Computed values

crystal & symmetry & system & experiment & functional & remark & result \\
\hline
BiNi6V & P4/mmm & (001)-plane biaxial strain: -1% & - & DFT-HSE06 & - & calculated bandgap 0.00 eV \\
Zn2RuZr3 & I4/mmm & I4/mmm chemical order, 67% hetero-pairs & - & DFT-PBEsol & - & heat of formation -0.35 eV per atom \\
Mg2Rh2B & Immm & - & - & DFT-r2SCAN & - & heat of formation -0.58 eV per atom \\
Al3GaN4 & R3m & (0001)-plane biaxial strain: +2% & Al0.75Ga0.25N (alloy, wurtzite, P63mc): band gap = 5.25 eV (film, 300 K, deep-UV photoluminescence) & evGW@r²SCAN & - & calculated bandgap 4.66 eV \\
β-BiI & - & (1 0 1) facet & - & r²SCAN+rVV10 & - & specific surface energy 0.17 J/m2 \\
CdMgO2 & R-3m & Cd self-interstitial (Cd_i) & - & DFT-HSE06 & further charges may be stable & (2+/0) CTL above the VBM 2.65 eV; (2+/0) CTL below the CBM 0.28 eV \\
W5Ta & Cmmm & - & - & DFT-r2SCAN & - & NN W–W separation 2.74 angstrom; nearest-neighbour Ta–W distance 2.77 angstrom \\
SrS2(100) on BiOI(001), coincidence cell 2 & - & - & - & r²SCAN+rVV10 with HSE06 band edges & - & valence band offset (SrS2 relative to BiOI) 2.06 eV; conduction band offset (SrS2 relative to BiOI) 2.43 eV \\
MoN2 & P-6m2 & - & - & DFT-r2SCAN & - & effective LO phonon energy ħω_LO 93 meV \\
AgIn5Se4S4 & P-42m & holes & - & r²SCAN + SOC & The undoped crystal's own electrons and holes change the coefficient by 10 μV/K or more up to 10¹⁸ per cm³ at 600 K and up to 10¹⁹ at 900 K, and the second set's often at heavier doping and lower temperature too. Those values, of which some even have their sign reversed, hang on the gap, and on giving electrons and holes the same relaxation time. r2SCAN usually makes a gap too narrow. HSE06 gives these bands a gap of 1.21 eV & peak relaxation-time-normalized power factor at 300 K 20 ×10¹⁰ W/(m K² s); peak relaxation-time-normalized power factor at 600 K 39 ×10¹⁰ W/(m K² s); peak relaxation-time-normalized power factor at 900 K 50 ×10¹⁰ W/(m K² s) \\
HfCaSi2O7 & C2 & temperature: 600 K & - & DFT-r2SCAN & - & median phonon mean free path for heat conduction 3.0 nm; v_median of heat-carrying phonons 3.1 km s⁻¹; median lifetime of heat-carrying phonons 1.0 ps \\
AlAu2Sc3 & P4/mmm & - & - & DFT-r2SCAN & - & plasma frequency 4.04 eV; square root of the mean-square Fermi velocity 4.89 ×10⁵ m/s; ρ·λ 15.6 ×10⁻¹⁶ Ω m²; smallest principal plasma frequency 2.95 eV; max. plasma freq. 4.48 eV; product of bulk resistivity and mean free path (ρ0λ) along the optimal axis 13.5 ×10⁻¹⁶ Ω m² \\
MAX-phase GaTa2C & - & - & - & DFT-r2SCAN & - & E_surf for the lowest-energy termination of the most easily formed face 1.84 J/m2; work function ϕ of the energetically favoured termination of the easiest-to-form crystal face 4.43 eV \\
Pt3Ge2 & Cmcm & - & - & DFT-r2SCAN & - & small-sphere absorption in water over the 400–700 nm range 15 μm²/μm³; small-sphere absorption in water over the 700–1350 nm range 5.3 μm²/μm³ \\
ZrHfC & R3m & (0001) facet & - & DFT-r2SCAN & - & specific surface energy 1.73 J/m2 \\
Re2TeSe2S & P-1 & - & - & r²SCAN+rVV10 & - & tellurium electric field gradient (Vzz) -23.6 ×10²¹ V/m²; quadrupole asymmetry parameter for tellurium 0.87; sulfur electric field gradient (Vzz) -5.65 ×10²¹ V/m²; quadrupole asymmetry parameter for sulfur 0.22; magnitude of CQ(S) 9.49 MHz; highest ν_NQR(S) 4.78 MHz \\
amorphous Si61Al39 oxynitride with 17% N & - & - & - & r²SCAN+rVV10 & a learned potential made the glass; this method failed its lab check; its conductivities tend to be low & Allen–Feldman (AF) thermal conductivity at T = 300 K 1.05 W m⁻¹ K⁻¹; thermal diffusivity α at 300 K 0.533 mm²/s \\
Mn2BaCs3F9 & P-3m1 & - & - & r²SCAN+U & - & ab-plane effective electron mass 0.47 m_0; electron effective mass along [001] 0.48 m_0 \\
ZnMoN2 & P63/mmc & -0.75% biaxial strain in the (10-10) plane & - & PET-MAD-S 1.6+D3(BJ) (machine-learned potential) & - & cell volume per atom 9.5 Å³ per atom \\
PbTe & P6_3/mmc & p-type carriers & - & HSE06 + SOC & - & peak relaxation-time-normalized power factor at 600 K 84 ×10¹⁰ W/(m K² s); peak relaxation-time-normalized power factor at 900 K 130 ×10¹⁰ W/(m K² s) \\
Pb5S2I6 & C2/m & - & band gap = 1.73 eV (diffuse reflectance) & HSEsol & - & calculated bandgap 2.37 eV \\
In4BiTe3 & Pm-3m & spin-orbit: if heavy & - & Ziman's formula (on r²SCAN's electron-phonon coupling, with PBEsol's spin-orbit correction) & - & temperature coefficient of the phonon-limited resistivity at 300 K (r2SCAN, with any spin-orbit correction) 0.341 % per K \\
AgCd2AlO4 & I-42m & - & - & DFT-r2SCAN & - & Ag phonon band center 66 1/cm; Cd phonon band center 119 1/cm; Al phonon band center 462 1/cm; O phonon band center 429 1/cm \\
Ga2Ir2YMg & P-3m1 & - & - & DFT-PBEsol & - & wavenumber of the lowest-lying optical phonon at the Brillouin zone centre (negative if imaginary) 65.93 1/cm; e-ph resistivity at 300 K (I ∥ ab) 21.45 micro-ohm cm; ρph(300 K) along c 74.14 micro-ohm cm; electron-phonon coupling strength λ 0.375; 300 K electron mean free path 8.076 nm \\